With r2SCAN+U, we obtain for the cesium copper chromium fluoride Cs2CuCrF6 (Fm-3m) a largest atomic moment of 2.48 μB, a magnetisation of 0.00 T and a lead of parallel spins over the best other order of -1.2 meV per magnetic atom.
Experimentally, SrHBr (P4/nmm) has a volume of 21.99 Å³/atom (diffraction). Calculations on SrHBr (P4/nmm) with PET-OMAD-S (machine-learned potential) yield a volume of 20.8 Å³/atom.
Calculations on ZrTa6B4C5 (R-3m) with DFT (PBEsol) yield an energy of formation of -0.77 eV/atom.
Calculations on YRhSe3 (Cmcm) with r2SCAN meta-GGA yield a volume of 20.6 Å³/atom.
Calculations on the barium indium tantalum oxide Ba2InTaO6 (Fm-3m) with r2SCAN, averaged at 300 K yield a mean hole mass of 2.14 mₑ.
As measured, Cr2O3 (R-3c) has a volume of 9.64 Å³/atom (298 K, diffraction). With r2SCAN+U, we obtain for eskolaite (Cr2O3) a volume of 9.7 Å³/atom.
Calculations on the potassium phosphide K2P3 (Fmmm) with r2SCAN+rVV10 yield a density of 2.03 g/cm³, an energy above competing phases of -34 meV/atom and a cohesive energy of 3.06 eV/atom.
Calculations on Y2Co9Ni6Cu2 (R-3m) (double counting: fixed, kelvin: 600) with PBEsol+DMFT at 600 K with a fixed double counting yield a magnetic ions' share of the states at the poorer edge of the gap by DMFT, taken as 0 if there is no gap or a wide band sets it of 0.0 %.
Calculations on Ge3Si3N8 (Cc) (-1.2% biaxial strain in the (001) plane) with DFT (PBE) yield a volume of 11.5 Å³/atom.
Calculations on smithsonite (ZnCO3) (R-3c) with r2SCAN meta-GGA yield a calculated smallest direct gap of 5.261 eV.
Calculations on the tungsten molybdenum fluoride WMoF6 (R-3) with r2SCAN+U yield a net moment of 0.00 μB/atom.
Calculations on intermetallic FeCo3 (C2/c) with MACE-MPA-0 (machine-learned potential) yield an energy of formation of 0.03 eV/atom.
With r2SCAN meta-GGA, we obtain for Cu2MoSe4 (I-42m) an energy of formation of -0.43 eV/atom.
With r2SCAN+rVV10 with independent particles and HSE06's gap, at 589 nm, we obtain for the technetium fluoride TcF7 (Aea2) a birefringence at 589 nm, if that lies below the direct gap of 0.034 and a refractive index at 589 nm, if that lies below the direct gap of 1.95.
With DFT (PBEsol), we obtain for a neutral Cu vacancy defect in intermetallic Al2Cu (P-3m1) (supercell of 27 atoms) a mean outward shift of the defect site's first shell of neighbours of -0.007 Å and a largest shift of a host atom of 0.087 Å.
Calculations on the barium lead cerium oxide Ba2PbCeO6 (R-3) with r2SCAN+rVV10 yield an energy of formation of -2.76 eV/atom.
With r2SCAN meta-GGA, we obtain for intermetallic LaCu2 (P6/mmm) a lowest optical phonon at the zone centre (negative if imaginary) of 118.5 cm⁻¹, a resistivity from phonons at 300 K (in the basal plane) of 16.81 μΩ cm, a resistivity from phonons at 300 K (along c) of 28.15 μΩ cm, an electron-phonon coupling constant λ of 0.458 and an electrons' mean free path at 300 K of 6.219 nm.
In the lab, MnF3 (monoclinic, C2/c) shows an ordered moment of 4 μB (for Mn, 4.2 K). Calculations on the manganese fluoride MnF3 (Cmcm) with r2SCAN+U yield a largest atomic moment of 3.16 μB, a magnetisation of 0.00 T and a lead of parallel spins over the best other order of -13 meV per magnetic atom.
With RPBE, we obtain for the (001) surface of LaYPd2 (Amm2) an adsorption energy of N by RPBE of -0.94 eV.
As measured, KF (cubic, Fm-3m) at ambient pressure has a bulk modulus of 31.9 GPa (single crystal, 298 K, derived from single-crystal elastic constants). Calculations on carobbiite (KF) (at p = 5 GPa) with DFT (PBE) yield a bulk modulus of 52 GPa.
Calculations on the magnesium niobium nickel boride Mg2NbNiB4 (R-3m) with r2SCAN meta-GGA yield a shear modulus of 118 GPa and a Young's modulus of 281 GPa.
Calculations on the potassium copper zirconium telluride K2Cu2ZrTe4 (P4_2/nnm) with HSE06 hybrid DFT yield a calculated band gap of 2.17 eV.
With r2SCAN meta-GGA, we obtain for VRh3Ge2 (P21/m) a bulk modulus of 185 GPa.
With r2SCAN+rVV10, we obtain for the cesium sodium selenide CsNaSe (P4/nmm) an energy of formation of -1.34 eV/atom.
With r2SCAN meta-GGA, we obtain for the (10-10) surface of Ti2HfCN2 (P-3m1) (8.0 Å film) a density of states within about 0.2 eV of the Fermi level of 0.376 states/eV per atom.
With r2SCAN+rVV10, we obtain for delafossite AgAlO2 (R-3m) an energy of formation of -2.23 eV/atom.
With r2SCAN meta-GGA, we obtain for Ra5Ba3Te8I8 (Cm) an energy of formation of -1.73 eV/atom.
Calculations on half-Heusler LiAlSi ((110) biaxial strain, ε = +2%) with r2SCAN meta-GGA yield an energy relative to the unstrained cell of 6.754 meV/atom and a mean in-plane stress, positive in tension of 3.035 GPa.
In the lab, NiAs (niccolite, P63/mmc) at ambient pressure shows a = 3.609, c = 5.019 Å. In the lab, NiAs (nickeline, P63/mmc) at ambient pressure shows a density of 7.78 g/cm³ (specific gravity). Calculations on nickeline (NiAs) (at p = 5 GPa) with DFT (PBEsol) yield a lattice constant a of 3.563 Å, a lattice constant c of 4.891 Å, a density of 8.252 g/cm³, a mean distance to the nearest neighbour of 2.393 Å, a shortest distance from As to its first shell of neighbours of 2.393 Å and a longest distance from As to its first shell of neighbours of 2.393 Å.
Calculations on the cobalt chromium iodide Co2CrI6 (Pnnm) with r2SCAN+U+rVV10 yield a density of 5.39 g/cm³ and an energy above competing phases of 78 meV/atom.
Calculations on Cu2ICl (I-42d) with r2SCAN+rVV10 yield a density-of-states mass of the electrons of 0.22 mₑ, an electron mass in the lightest direction of 0.23 mₑ, an electron mass in the heaviest direction of 0.23 mₑ, an electrons' distance to the next band at their edge of 1.87 eV, a density-of-states mass of the holes of 3.31 mₑ and a hole mass in the lightest direction of 1.40 mₑ.
With r2SCAN meta-GGA, we obtain for Na3Au3As2 (R-3m) a calculated band gap of 0.00 eV.